Computed values

Within r2SCAN meta-GGA, BaPdPtSn in R3m is found to have a σ$_{abs}$/V for a small spherical nanoparticle in water at λ = 400–700 nm of 31 μm²/μm³ and a σ$_{abs}$/V for a small spherical nanoparticle in water at λ = 700–1350 nm of 4.7 μm²/μm³. Within HSE06 hybrid DFT, YAsS$_{4}$ in P-1 is found to have a theoretical E$_{g}$^dir of 2.44 eV and a theoretical energy gap including spin-orbit interaction of 2.38 eV. Sr$_{2}$CoOsO$_{6}$ in P-1 was studied in r²SCAN+U, where its magnitude of the Co quadrupole coupling constant equals 94.5 MHz and its maximum cobalt nuclear quadrupole resonance (NQR) frequency equals 20.0 MHz. Within r2SCAN meta-GGA, Ni$_{5}$Ir in C2/m is found to have an enthalpy of formation of 0.01 eV atom⁻¹. MgAuZn2 in I4/mmm was studied in r2SCAN meta-GGA, where its incompressibility equals 97 GPa. Within r2SCAN meta-GGA, Dy5Au2Bi in I4/mcm is found to have a spectral width of the indefinite-permittivity range of 0.00 eV and an absorptive part ε$_{2}$ of the interband dielectric function averaged from 800 to 2500 nm of 34. Within r²SCAN+rVV10, CaTc2O8 in P-3m1 is found to have an energy above hull (E$_{hull}$) of 11 meV/atom, a cohesive energy of 5.42 eV atom⁻¹ and a D$_{calc}$ of 3.58 g/cm^3. Within r²SCAN+U, Ni$_{3}$PtO$_{2}$(BO$_{3}$)$_{2}$ in C2/m is found to have a mass-specific isochoric heat capacity at 298 K of 0.442 J/g·K. Ti$_{2}$VMoTe$_{5}$ in C2/m was studied in r²SCAN+rVV10, where its D$_{calc}$ equals 6.82 g/cm^3, its decomposition energy ΔE$_{d}$ (compound minus competing phases) equals 99 meV/atom, its cohesive energy equals 4.29 eV atom⁻¹ and its electronic density of states at the Fermi level N(E$_{F}$) equals 0.13 per eV per atom. Within r2SCAN meta-GGA, ZnMn$_{2}$S$_{4}$ in Fd-3m is found to have an electric field gradient V$_{zz}$ at Zn of 0.00 ×10²¹ V/m², an electric field gradient V$_{zz}$ at Mn of 0.14 ×10²¹ V/m², an EFG asymmetry (Mn) of 0.00, a magnitude of the Mn quadrupole coupling constant of 1.11 MHz, a maximum manganese nuclear quadrupole resonance (NQR) frequency of 0.333 MHz and an electric field gradient V$_{zz}$ at S of 1.73 ×10²¹ V/m². Within r2SCAN meta-GGA, Hf$_{2}$V$_{4}$Fe$_{3}$C$_{3}$ in C2/c is found to have a density of states at the Fermi energy including spin-orbit interaction of 0.55 per eV per atom and a cohesion energy calculated with SO coupling of 6.10 eV atom⁻¹. GaCrIrO$_{6}$ in P4$_{2}$nm was studied in r²SCAN+U, where its electron effective mass in the ab plane equals 4.4 m_e and its electron effective mass along c equals 4.8 m_e. Within r2SCAN meta-GGA, Ta$_{4}$Zn$_{3}$ in P6/mmm (remark: metallic, and in good metals electrons carry most of the heat) is found to have a bulk modulus divided by modulus of rigidity of 1.56, a longitudinal acoustic velocity of 5.04 km/s, a transverse sound velocity of 2.96 km/s, a Debye-averaged speed of sound of 3.28 km/s, a Debye temp. of 389 K and a κ$_{min}$ of 0.96 W/(m·K). Ti$_{2}$MnRh$_{2}$CuGa$_{2}$ in P-4m2 was studied in r2SCAN meta-GGA, where its ħω_p equals 3.2 eV, its Fermi velocity v$_{F}$ (rms) equals 0.41 ×10⁶ m/s, its Allen–Dynes logarithmically averaged phonon energy equals 18 meV, its α²F(ω)/ω-weighted RMS phonon energy equals 22 meV, its λ⟨ω²⟩ equals 100 meV² and its energy below which phonons contribute 50% of the EPC constant λ equals 17 meV. BiGaCrO$_{6}$ in P4$_{2}$nm (T/K = 600) was studied in r2SCAN meta-GGA, where its lattice component of thermal conductivity (κ$_{l}$) equals 3.9 W/(m·K), its lattice contribution to thermal conductivity in the isotopically pure limit equals 3.9 W/(m·K), its κ$_{L}$ at 100 nm grain size equals 3.2 W/(m·K), its lattice thermal diffusivity equals 1.1 mm²/s, its C$_{V}$ per unit volume equals 3.50 MJ/(m³ K) and its heat-capacity-weighted anharmonic linewidth-to-frequency ratio in percent equals 4.6. Sc$_{3}$NiPt$_{2}$Sn$_{3}$ in P-62m was studied in r2SCAN meta-GGA, where its bare plasma frequency ω$_{pl}$ equals 3.26 eV, its RMS Fermi velocity equals 5.84 ×10⁵ m/s, its resistivity–mean free path product (ρλ) equals 27.8 ×10⁻¹⁶ Ω m², its ħω_p,min equals 1.30 eV, its highest plasma frequency ω$_{p}$ in any direction equals 5.34 eV and its ρ × λ (best axis) equals 10.8 ×10⁻¹⁶ Ω m². Within r²SCAN+rVV10, Sr2Ag2USe5 in C2/m is found to have an energy above hull (E$_{hull}$) of 8 meV/atom, a cohesive energy of 4.43 eV atom⁻¹, a D$_{calc}$ of 6.48 g/cm^3 and a spin-orbit-corrected formation energy per atom of -1.452 eV atom⁻¹. Ag(NO$_{3}$)$_{2}$ in C2/c was studied in r²SCAN+rVV10, where its distance between the nearest nitrogen and oxygen atoms equals 1.21 Å and its distance between the nearest silver and oxygen atoms equals 2.16 Å. Within r2SCAN meta-GGA, Ca2Ir2In3Al in Cm is found to have an unscreened free-carrier plasma energy ħω_p of 4.32 eV, a minimum Drude plasma frequency over polarization directions of 2.80 eV, a lowest-energy plasmon of 13.21 eV, a −ε$_{1}$/ε$_{2}$ at 633 nm of 0.14, a solar absorptance of an opaque sample of 42 % and a visible light transmittance of a 10 nm film of 33 %. Ti$_{3}$Ir$_{4}$Zn in Pmma was studied in r2SCAN meta-GGA, where its ρλ product along the least favorable axis equals 34.9 ×10⁻¹⁶ Ω m². Within r2SCAN meta-GGA, Zr$_{3}$NbSn$_{2}$C$_{2}$ in P3m1 is found to have an optical dielectric constant (real part, 633 nm) of 4.4 and an imaginary relative permittivity (2nk) at 633 nm of 16. Within HSE06 hybrid DFT, RbAu in F-43m is found to have a theoretical E$_{g}$^dir of 3.41 eV. A magnesium-on-silicon antisite defect (Mg$_{\mathrm{Si}}$) in enstatite (MgSiO$_{3}$) (multiplicity 8, Wyckoff letter c, fractional position 0.2, 0.03, 0.84) was studied in r²SCAN with HSE06 band edges, where its trap level E$_{t}$ − E$_{v}$ (−1/−2) equals 3.00 eV and its trap depth E$_{c}$ − E$_{t}$ (−1/−2) equals 3.76 eV. Si$_{3}$Ge(112) [diamond structure (110)] on a cubic ZnS(110) substrate was studied in r²SCAN+rVV10, where its work of separation equals 2.00 J/m² and its shortest interatomic distance across the interface equals 2.25 Å. Within r2SCAN meta-GGA, MnPd$_{2}$Pt$_{9}$ in P4/mmm is found to have an average Bader charge of Mn of 1.14 e, an average Bader charge of Pd of 0.18 e and an average Bader charge of Pt of -0.17 e. CaCN$_{2}$(01-12) on top of Ta$_{3}$N$_{5}$(001) was studied in r²SCAN+rVV10 with HSE06 band edges, where its VBO (CaCN$_{2}$ − Ta$_{3}$N$_{5}$) equals -1.13 eV and its CBO (CaCN$_{2}$ − Ta$_{3}$N$_{5}$) equals 1.49 eV. spinel CdCr$_{2}$S$_{4}$ in Fd-3m was studied in HSE06 hybrid DFT, where its net magnetic moment μ equals 0.86 μB/atom. In experiments on CdCr2S4 (Fd-3m), the net moment is 0.857 μB/atom (at 2 K, by SQUID magnetometry, on a single crystal). Within r²SCAN+U, MnPaAsO$_{6}$ in P-31c is found to have a theoretical bandgap energy of 2.80 eV. C$_{17}$H$_{15}$ClO$_{3}$S in P-1 was studied in r²SCAN+rVV10, where its effective mass of electrons equals 6.40 m_e. K$_{4}$ScNp$_{3}$O$_{12}$ in Im-3m was studied in r2SCAN meta-GGA, where its distance between the nearest neptunium and oxygen atoms equals 2.03 Å, its distance between the nearest scandium and oxygen atoms equals 2.17 Å and its distance between the nearest potassium and oxygen atoms equals 2.97 Å. Within r2SCAN meta-GGA, In$_{2}$Al in I4/mcm is found to have a shear modulus of 8.7 GPa, a Young's modulus (Y) of 24.6 GPa, a lateral contraction ratio ν of 0.42, a D$_{calc}$ of 6.08 g/cm^3, a bulk modulus under hydrostatic loading of 50.4 GPa and an A^U of 0.29. Within r2SCAN meta-GGA, HfRu6P4 in P-6m2 is found to have a square root of the Fermi-surface average of v_F² of 3.29 10⁵ m/s, a plasma frequency ω$_{p}$ along a of 2.20 eV, a plasma frequency along the b axis of 2.20 eV and an ω$_{p}$ (E ∥ c) of 3.86 eV.